Formula  Space group  Functional  non-SOC r2SCAN band gap [eV]  measured
Br3FrK2  P-3m1, no. 164  r2SCAN  4.68  -
Cl6PbScTl  P-31c, no. 163  r2SCAN  3.61  -
C15H17FN2O5  P21, no. 4  r2SCAN  2.37  -
CdGa4S8Zn  P-4, no. 81  r2SCAN  2.80  -
Cu2O2STeY2  P4mm, no. 99  r2SCAN  1.48  -
C13H10O5  P-1, no. 2  r2SCAN  2.66  -
BaBr6Rb2Sr  P21/c, no. 14  r2SCAN  5.27  -
ZnSO4  F-43m  r2SCAN  5.27  -
AlBi3S6  Cmc21, no. 36  r2SCAN  1.84  -
AgBrCl2Sr  P21/m, no. 11  r2SCAN  3.28  -
Cd2HgMgSe4  I-42m, no. 121  r2SCAN  1.16  -
Rb3Ca2PaS6  C2/m  r2SCAN  2.45  -
Ag2Br3Na  I4/mmm, no. 139  r2SCAN  1.71  -
AsBr2La3S5  Cc, no. 9  r2SCAN  2.48  band gap 2.83 eV (monoclinic, Pr3AsS5Cl2 type, powder, 300 K, UV-Vis diffuse reflectance)
elpasolite Cs2NaScF6  Fm-3m  r2SCAN  7.68  -
Ba3CaTe4  P2/c  r2SCAN  1.92  -
C12H21NO2  Cc  r2SCAN  6.05  -